Calculations on K2ThSeS2 (C2/m) with HSE yield a calculated E_gap of 3.66 eV. Experiment gives Bi2MnTe4 (R-3m) a band gap of 0.17 eV (single crystal, 30 K, infrared interband onset). Calculations on rhombohedral Bi2MnTe4 (R-3m) with r2SCAN+rVV10, corrected for spin-orbit coupling yield a calculated E_gap of 0.00 eV. Calculations on orthorhombic AgHSe (Aem2) ((100) plane strained biaxially by +2%) with HSE06+D3(BJ) (remark: doubtful: it relaxed to a cell whose proportions differ from the given one's by over 8%) yield a calculated E_gap of 1.99 eV. Calculations on HfZr2S3Se3 (P3m1) with r2SCAN+rVV10 yield a calculated E_gap of 0.91 eV. Calculations on cubic LiRhPtSi (F-43m) with r²SCAN yield a calculated E_gap of 0.00 eV. Calculations on a configurationally random alloy of Cu3Sb0.5As0.5S4 (I-42m) with HSE yield a calculated E_gap of 0.59 eV. With r²SCAN, we obtain for Hf2Co3Si (P63/mmc) a calculated E_gap of 0.00 eV. Calculations on hexagonal Cs6CaS4 (P63mc) with r2SCAN+rVV10 yield a calculated E_gap of 2.29 eV. With HSE, we obtain for orthorhombic GaAl3N3P (Amm2) a calculated E_gap of 0.40 eV. In the lab, Y2S3 (monoclinic, P21/m) shows a band gap of 2.58 eV. Calculations on orthorhombic Y2S3 (Fddd) with DD-RSH-CAM yield a calculated E_gap of 3.31 eV. In experiments on MgTe (phase not stated) at ambient pressure, the band gap is 3.5 eV (approximate). Calculations on MgTe (P42/mnm) (at 0.5 GPa) with sX-LDA yield a calculated E_gap of 2.71 eV. Calculations on CoPd5 (R32) with BLYP yield a calculated E_gap of 0.00 eV.